DFT results

Calculations on CaAc2P2 in P4/nmm with PBEsol, harmonic yield a top-to-bottom frequency ratio of the lowest-lying gap in the PBEsol phonon spectrum (1 when there is no gap) of 1.11, an E_ZPE from PBEsol phonons of 25.9 meV per atom and a harmonic lattice entropy at 298 K from PBEsol phonons of 194.0 J/(mol K).
With self-consistent phonons (a learned potential corrected by PBEsol, on DFT's structure as the potential relaxed it when warm), we obtain for LiSbTe2 in R-3m (temperature: 600) a SCPH phonon free energy at 600 K using a machine-learned potential corrected to PBEsol of -221.4 meV per atom, a lattice vibrational contribution to the entropy at 600 K within SCPH on a PBEsol-corrected potential of 242.0 J/(mol K) and a lowest dynamically stable temperature from SCPH with a PBEsol-corrected potential of 0.0 K.
Calculations on lanthanum orthophosphate (LaPO4) in Cmcm with PET-OMat, quasi-harmonic to first order, at constant pressure (on a structure that the potential relaxed and DFT didn't) yield a heat capacity at constant pressure at 300 K by a learned potential of 105.6 J/(mol K). Experimentally, LaPO4 (P21/c) has a heat capacity of 101.3 J/(mol K) (298 K, calorimetry).
Calculations on ordered AlSb0.5P0.5 in P-4m2 with GGA-PBE yield an average linear thermal expansion coefficient at room temperature of 4.571 ×10⁻⁶ K⁻¹, a Gruneisen gamma at room temperature of 0.595, a C_P(T = 300 K) of 44.14 J/(mol K) and an entropy at 298.15 K of 55.04 J/(mol K).
Calculations on ordered Sr0.5Ca2.5P2 in P-3m1 (element: Sr) with PBEsol, harmonic, at constant volume yield a vibrational heat capacity at 298 K from PBEsol harmonic phonon calculations of 116.0 J/(mol K).
Calculations on Mn7O8 in Fm-3m with a learned potential, harmonic, on a structure that the potential relaxed and DFT didn't yield an upper-to-lower edge frequency ratio of the lowest phonon band gap (machine-learning potential, 1 if no gap) of 1.03, a MLIP zero-point energy E_ZPE of 59.2 meV per atom and a vibrational entropy at 298 K by a learned potential of 298 J/(mol K).
With PBEsol+DMFT at 600 K with a fixed double counting, we obtain for divanadium hydride (V2H) in C2/m a share of the density of states projected onto magnetic ions at the poorer gap edge in dynamical mean-field theory (0 if there is no gap or a wide band sets it) of 0.0 % and an electronic heat capacity coefficient by DMFT of 6.6 mJ/(mol K²). Experimentally, VH0.5 (alloy) has a Sommerfeld coefficient of 4.54 mJ/(mol K²).
Calculations on BeAl2Rh3 in P-3m1 with GGA-PBEsol yield an average linear thermal expansion coefficient at room temperature of 8.394 ×10⁻⁶ K⁻¹, a Gruneisen gamma at room temperature of 1.848, a C_P(T = 300 K) of 132.84 J/(mol K) and an entropy at 298.15 K of 141.60 J/(mol K).
With PET-OMAD-S (machine-learned potential), we obtain for NaSnN in P63mc an entropy at 298.15 K of 79.32 J/(mol K).
With PBEsol, quasi-harmonic to first order, at constant pressure, we obtain for ZrRhBi in F-43m a PBEsol specific heat at constant pressure at room temperature of 72.3 J/(mol K).
With GGA-PBEsol, we obtain for Mg2TiSiO6 in R3 a mean clamped-ion dielectric constant of 4.063, an average linear thermal expansion coefficient at room temperature of 7.359 ×10⁻⁶ K⁻¹, a Gruneisen gamma at room temperature of 1.333, a C_P(T = 300 K) of 174.8 J/(mol K), an entropy at 298.15 K of 130.9 J/(mol K) and a directionally averaged long-wavelength refractive index of 2.016.
Calculations on CsBi2ClF6 in Imm2 with r2SCAN+rVV10, harmonic, at constant volume yield an isochoric heat capacity at 298 K from r2SCAN harmonic lattice dynamics of 227 J/(mol K).
With PBEsol, quasi-harmonic to first order, at constant pressure, with the electrons' part, if any, we obtain for Zr2Ga in I4/mcm a PBEsol specific heat at constant pressure at room temperature of 74.4 J/(mol K).
Calculations on BaScGeH in P-6m2 with GGA-PBEsol yield an entropy at 298.15 K of 118.96 J/(mol K).
Calculations on SiGe in P3m1 with GGA-PBEsol yield an entropy at 298.15 K of 51.46 J/(mol K).
Calculations on MgTiB4 in Pmmm with LDA yield an average linear thermal expansion coefficient at room temperature of 6.011 ×10⁻⁶ K⁻¹, a Gruneisen gamma at room temperature of 1.303, a C_P(T = 300 K) of 92.10 J/(mol K) and an entropy at 298.15 K of 60.90 J/(mol K).
Calculations on blue gold (AuIn2) with GGA-PBEsol yield a lowest Γ-point phonon frequency excluding acoustic modes (imaginary reported as negative) of 115.8 cm-1, an average linear thermal expansion coefficient at room temperature of 17.49 ×10⁻⁶ K⁻¹, a Gruneisen gamma at room temperature of 2.047, a C_P(T = 300 K) of 76.53 J/(mol K) and an entropy at 298.15 K of 140.88 J/(mol K).
With a learned potential, harmonic, on a structure that the potential relaxed and DFT didn't, we obtain for PbGeBr2Cl2 in P1 an upper-to-lower edge frequency ratio of the lowest phonon band gap (machine-learning potential, 1 if no gap) of 1.06, a MLIP zero-point energy E_ZPE of 20.4 meV per atom and a vibrational entropy at 298 K by a learned potential of 275.4 J/(mol K).
Calculations on InVF6 in Imma with PET-OMat, quasi-harmonic to first order, at constant pressure (on a structure that the potential relaxed and DFT didn't) yield a heat capacity at constant pressure at 300 K by a learned potential of 169.6 J/(mol K).
Calculations on half-Heusler LiInSi with GGA-PBEsol yield a lowest Γ-point phonon frequency excluding acoustic modes (imaginary reported as negative) of 248.6 cm-1, an average linear thermal expansion coefficient at room temperature of 14.39 ×10⁻⁶ K⁻¹, a Gruneisen gamma at room temperature of 1.258, a C_P(T = 300 K) of 68.52 J/(mol K) and an entropy at 298.15 K of 85.80 J/(mol K).
Calculations on Nb in Im-3m with PET-OMAD-S (machine-learned potential) yield an average linear thermal expansion coefficient at room temperature of 8.358 ×10⁻⁶ K⁻¹, a Gruneisen gamma at room temperature of 1.625, a C_P(T = 300 K) of 24.32 J/(mol K) and an entropy at 298.15 K of 37.68 J/(mol K). Measurements on Nb (Im-3m) find a linear thermal expansion coefficient of 7.3 10⁻⁶/K (273 to 373 K), a Grüneisen parameter of 1.68, a heat capacity of 24.6 J/(mol K) (standard conditions) and a standard entropy of 36.4 J/(mol K) (298.15 K, evaluated compilation).
Calculations on ZrNi4Al8 in I4/mmm with PBEsol, quasi-harmonic to first order, at constant pressure, with the electrons' part, if any yield a PBEsol specific heat at constant pressure at room temperature of 296 J/(mol K).
Calculations on germanium (Ge) with GGA-PBEsol yield a C_P(T = 300 K) of 23.22 J/(mol K) and an entropy at 298.15 K of 32.51 J/(mol K). Experimentally, Ge (Fd-3m) has a heat capacity of 23.5 J/(mol K) (293 K) and a standard entropy of 31.1 J/(mol K) (298.15 K, evaluated compilation).
With GGA-PBEsol, we obtain for w-BN in P63mc (at 16 GPa) an entropy at 298.15 K of 6.334 J/(mol K). As measured, BN (P63/mmc) at ambient pressure has a standard entropy of 15 J/(mol K) (298.15 K, evaluated compilation).